Simulation summary

Calculations on 2H-SiC (-0.8% biaxial strain parallel to (0001)) with Tersoff (force field) yield a ΔE vs. the undeformed cell of 2.494 meV per atom and a direction-averaged in-plane stress σip (positive for tension) of -4.892 GPa.
With PET-OMAD-S (machine-learned potential), we obtain for LiIrIn2 (space group Fm-3m) a speed of sound (longitudinal, polycrystalline) of 3.883 km s⁻¹, a polycrystalline shear wave velocity of 1.887 km s⁻¹ and an elastic Debye temperature θD of 246.8 K.
With r2SCAN+D4, we obtain for Si2H6S (space group I4_1md) a mean atomic volume of 28.8 Å³/atom. Measurements on Si2H6S (Pbcn) find a volume of 14.48 Å³/atom (diffraction).
With LDA, we obtain for antifluorite Na2O (+1.2% uniaxial strain parallel to [111]) a static relative permittivity of 6.7. In experiments on unstrained Na2O (Fm-3m), the static permittivity is 15 (at 450 MHz).